DFT results

compound	symmetry	case	functional	remark	result	expt.
PdSeS	P212121	-	r²SCAN+rVV10	-	mdh* 1.1 mₑ; 300 K effective density of valence-band states NV 2.7e+19 cm^-3; energy separation between the two highest valence bands 1.10 eV	-
Heusler Ni2VSn	-	-	optB88-vdW	-	a 6.045 Å	a = 6.035 Å (diffraction)
C34H42N6NiS4	P-1	at 2 GPa	r²SCAN+rVV10	doubtful: the cell isn't fully relaxed	calculated energy band gap 0.54 eV	-
Mg2PdAl	P63/mmc	-	DFT-r2SCAN	-	Im ε_inter at ħω = 0.5 eV 31; Im ε_inter at ħω = 0.75 eV 25; Im ε_inter at ħω = 1 eV 12; Im ε_inter at ħω = 1.25 eV 9.9; Im ε_inter at ħω = 1.5 eV 13; Im ε_inter at ħω = 2 eV 22	-
Bi4SnTe7	P-3m1	-	r²SCAN+rVV10 and r²SCAN	-	position of the strongest infrared absorption band 60 1/cm; integrated molar absorption coefficient of the strongest IR band 3724 km/mol; total infrared intensity 6982 km/mol; maximum polar LO phonon wavenumber 143 1/cm	-
Ca3Cu4Ga4	I-43m	-	DFT-r2SCAN	-	magnitude of CQ(Cu) 7.73 MHz; highest zero-field quadrupole resonance frequency of the Cu nuclei 3.87 MHz; gallium electric field gradient (Vzz) -9.61 ×10²¹ V/m²; quadrupole asymmetry parameter for gallium 0.00; magnitude of CQ(Ga) 39.7 MHz; highest zero-field quadrupole resonance frequency of the Ga nuclei 19.9 MHz	-
SrAu2Al	Pnma	-	DFT-r2SCAN	-	shortest Au–Al bond length 2.62 Å; shortest Sr–Au bond length 3.14 Å	-
silicon sesquitelluride	Cm	-	DFT-HSE06	-	calculated energy band gap 2.60 eV	Si2Te3 (hexagonal, P-31c): band gap 1.89 eV
Al2TiI2Br6	C2/m	-	r²SCAN+U+rVV10	-	electron effective mass me* at 16° to [101] 19 mₑ	-
WSe2/HgI2 van der Waals heterostructure	-	-	r²SCAN+rVV10	-	interlayer binding energy per unit area 11.4 meV/Å²; interface spacing 3.62 Å; interface dipole -0.0351 eV	-
MnIn2OsO8	Cmmm	-	r²SCAN+U	-	absolute local spin moment on Mn including SOC 3.39 μB; absolute local spin moment on Os including SOC 0.38 μB	-
Sc3Pt3Al2	P63/mcm	-	DFT-r2SCAN	-	Im ε_inter at ħω = 0.5 eV 72; Im ε_inter at ħω = 0.75 eV 45; Im ε_inter at ħω = 1 eV 31; Im ε_inter at ħω = 1.25 eV 22; Im ε_inter at ħω = 1.5 eV 20; Im ε_inter at ħω = 2 eV 15	-
β-iron monoboride	Pnma	-	revPBE	-	heat of formation -0.35 eV/atom	formation enthalpy -71.2 kJ/mol, or -0.369 eV/atom (powder, 298 K)
cubic FeSi(110)/cubic La2Hf2O7(110) interface	-	-	r²SCAN+rVV10	-	work of separation (WoS) 1.08 J/m^2; minimum interfacial distance 1.70 Å; interface dipole 2.20 eV	-
Zr3InS	C2/m	-	DFT-r2SCAN	-	S 3p electron count per atom (filled states) 4.4; occupied S 3p band center relative to the Fermi level -5.85 eV	-
Mn3Ni5	Cmmm	-	DFT-r2SCAN	-	largest atomic magnetic moment 3.59 μB; magnetization 0.75 T; absolute value of the spin polarization at EF 52 %; energy gain of the FM state over the most stable alternative spin configuration -23 meV per magnetic atom	-
Co0.77Y0.23 metallic glass	-	-	DFT-r2SCAN	a learned potential made the glass	phonon heat capacity Cv(500 K) in the harmonic approximation 0.371 J/g·K; phonon heat capacity Cv(600 K) in the harmonic approximation 0.373 J/g·K	-
Hf2Ga	I4/mcm	(110) surface, ending in 2 Hf over Hf	DFT-r2SCAN	-	workfunction 3.51 eV	-
CaIr2Zn3	Cmcm	193Ir Mössbauer parameters	DFT-r2SCAN	-	isomer shift at Ir nuclei with respect to a metallic Ir absorber 0.01 mm/s	-
Bi2PdO4	P4/ncc	electrons	HSE06 + SOC	-	thermopower at 600 K for a doping level of 1e+18 cm⁻³ -604 μV K⁻¹; thermopower at 600 K for a doping level of 1e+19 cm⁻³ -406 μV K⁻¹; thermopower at 600 K for a doping level of 1e+20 cm⁻³ -216 μV K⁻¹; thermopower at 600 K for a doping level of 1e+21 cm⁻³ -70 μV K⁻¹	-
amorphous Co89B11	-	-	DFT-r2SCAN	a learned potential made the glass; some cells are partly ordered	phonon heat capacity Cv(500 K) in the harmonic approximation 0.444 J/g·K; phonon heat capacity Cv(600 K) in the harmonic approximation 0.450 J/g·K	-
amorphous Sc2O3	-	Ti on Sc's site	DFT-HSE06	this method missed its lab check; a learned potential made the glass	spread (1σ) across sites of the vertical defect level above Ev for charge +1 to 0 0.16 eV; spread (1σ) across sites of the vertical defect level above Ev for charge 0 to +1 0.19 eV; spread (1σ) across sites of the vertical defect level above Ev for charge -1 to 0 0.20 eV	-
vanadium monoarsenide	Cmcm	-	DFT-r2SCAN	-	ρλ along the worst axis 39.9 ×10⁻¹⁶ Ω m²	-
CsBiSiO4	P21/m	-	DFT-r2SCAN	-	density-of-states mass of conduction electrons 1.6 mₑ; Nc at 300 K 5.3e+19 cm^-3; energy of the next conduction band above the lowest one 0.00 eV; hole effective mass mp* 4.3 mₑ; mdh* 7.0 mₑ; 300 K effective density of valence-band states NV 4.7e+20 cm^-3	-